Computed values

Calculations on AuInSnS3 [Cmcm, #63] with r²SCAN+SOC (remark: The undoped crystal's own electrons and holes change the coefficient by 10 μV/K or more up to 10¹⁸ per cm³ at 900 K, and the second set's often at heavier doping and lower temperature too. Those values hang on the gap, and on giving electrons and holes the same relaxation time. r2SCAN usually makes a gap too narrow. HSE06 gives these bands a gap of 1.26 eV) yield an intrinsic thermopower at 600 K with a scattering rate proportional to the density of states of 301 μV/K and an intrinsic thermopower at 900 K with a scattering rate proportional to the density of states of 220 μV/K.
Calculations on NbS [P-6m2, #187] (under biaxial strain of +1% in the (10-10) plane) with r²SCAN yield a frequency of the lowest Γ-point optical mode (negative values denote imaginary frequencies) of 340.4 1/cm.
Calculations on C14H12ClCoN11 [P2_1, #4] with r²SCAN+rVV10 yield an energy separation to the next valence band of the same spin of 0.05 eV.
With r²SCAN, we obtain for Sc2ZnGeN4 [I-4, #82] (under biaxial strain of +0.8% in the (110) plane) a frequency of the lowest Γ-point optical mode (negative values denote imaginary frequencies) of 174.7 1/cm, an average high-frequency dielectric constant of 6.083 and an orientationally averaged refractive index in the long-wavelength limit of 2.466.
Calculations on LaCuSn3 [Cmmm, #65] with r²SCAN yield a ħω_p (intraband, unscreened) of 3.20 eV, a minimum unscreened plasma energy over polarizations of 2.05 eV, a lowest plasmon energy of 12.86 eV, a quasi-static Q_LSPR (−ε_1/ε_2) at 633 nm of 0.00, a solar absorptance of an opaque sample of 38 % and a visible light transmittance of a 10 nm film of 22 %.
With r²SCAN+rVV10, we obtain for PbAcO2Cl [I4mm, #107] an EFG tensor eigenvalue V_zz for Pb of -15.0 ×10²¹ V/m², an asymmetry parameter of the electric field gradient at Pb of 0.00, an EFG tensor eigenvalue V_zz for Ac of 22.2 ×10²¹ V/m², an asymmetry parameter of the electric field gradient at Ac of 0.00, an EFG tensor eigenvalue V_zz for O of 4.35 ×10²¹ V/m² and an asymmetry parameter of the electric field gradient at O of 0.88.
Calculations on kesterite Ag2ZnGeS4 [I-4] (temperature: 600, bands: hse06, doping: 19) with Boltzmann transport with scattering in proportion to the density of states (r²SCAN's bands fitted to HSE06's, with spin-orbit coupling) yield a thermoelectric power for 10¹⁹ electrons/cm³ at 600 K in the DOS scattering model of -143 μV/K and a p-type Seebeck coefficient S (10¹⁹ cm⁻³, 600 K, DOS-proportional scattering) of 418 μV/K.
Calculations on CmFe3Si2 [P6/mmm, #191] with r²SCAN yield a modulus of rigidity of 66 GPa and a Young's modulus of 169 GPa.
Calculations on the cubic PbTe(100)/cubic PbS(100) heterojunction with r²SCAN+rVV10 with HSE06 band edges yield a barrier height for holes going from PbTe to PbS of -0.192 eV and a barrier height for electrons going from PbS to PbTe of -0.251 eV. In the lab, the interface of PbS with PbTe shows a valence band offset of 0.32 eV (PbS's edge is the higher, film, superlattice, derived from fitted carrier densities, magnetic-field-dependent Hall effect).
With r²SCAN, we obtain for La2Pt9Al16 [Immm] a ρλ product along the least favorable axis of 62.1 ×10⁻¹⁶ Ω m².
Calculations on ZrSnSeS3 [Pmn21] with r²SCAN+rVV10 shifted to the HSE06 gap yield a calculated blueshift of the absorption onset from the bandgap of 0.70 eV, an energy at which direct absorption first reaches 10 per micrometre of 2.06 eV, a direct absorption coefficient at 589 nm of 10 per μm and an ideal solar conversion efficiency of a 0.5 micron thick PV cell without phonon-assisted absorption of 14.0 %.
Calculations on a (10-14) slab of Y2NiAs2 [P6_3/mmc, #194] (As termination above Y) with r²SCAN yield a vertical relaxation of surface arsenic (negative towards the centre of the slab) of -0.14 Å.
Calculations on 3R-AgAlO2 with PBEsol+D3 yield a volume per atom of 10.9 Å³/atom. Experiment gives AgAlO2 (P63/mmc) a volume of 11.09 Å³/atom (diffraction).
Calculations on Cs2LiNiI6 [P-3m1, #164] with r²SCAN+U+rVV10 yield a shortest Ni–I distance of 2.75 Å, a shortest Li–I distance of 2.91 Å and a shortest Cs–I distance of 3.94 Å.
Calculations on RbZn2(BO3)Cl2 [R32] with r²SCAN (remark: signs depend on the cell's orientation) yield a r11^ion of 0.10 pm/V and a r41^ion of -0.08 pm/V.
With LDA, we obtain for Pb incorporated on the Al sublattice (Pb_{Al}) (site 3 of 5) in Ga2Al5Sb7 [R3m, #160] (with 20% lead) (remark: doubtful) a net magnetic moment of the simulation cell (spin only) of 0.105 μB and a maximum site-projected spin moment of 0.035 μB.
Calculations on TiTaWRh [F-43m] with r²SCAN yield an E_f of -0.39 eV atom⁻¹.
With r²SCAN, we obtain for NaNbO3 [Pna2_1, #33] an effective mass of holes in the a direction of 2.6 m₀, a hole effective mass along b of 3.0 m₀ and a hole effective mass along the c axis of 28 m₀.
Calculations on AgBi2RuO8 [Cmmm, #65] (evaluated at temperature T = 600 K) with r²SCAN yield a frequency at which the normalised accumulated lattice thermal conductivity for 100 nm crystallites reaches 50% of 70 1/cm and a frequency at which the normalised accumulated lattice thermal conductivity for 100 nm crystallites reaches 90% of 180 1/cm.
With r²SCAN+U, we obtain for CaYNiF7 [Pmn2_1, #31] a net spin moment of 0.00 Bohr magnetons per atom.
With r²SCAN shifted to the HSE06 gap, we obtain for AgGaSeS [Cc, #9] a refractive index at 589 nm at 27° to the c axis of 2.76, an index of refraction along b at a wavelength of 589 nm of 2.88 and an index of refraction at 10° to the a-axis for a wavelength of 589 nm of 2.90.
Calculations on amorphous Zn78Zr13Ge9 oxide with r²SCAN with HSE06's shift (remark: a learned potential made the glass) yield a n(633 nm) of 2.027.
Calculations on the La 3d5/2 core level of rhombohedral LaOF [R-3m] with HSE yield a core-level binding energy referenced to the VBM of 827.26 eV.
Calculations on AgAlSiO4 [I-4, #82] with r²SCAN yield a compression modulus of 88 GPa.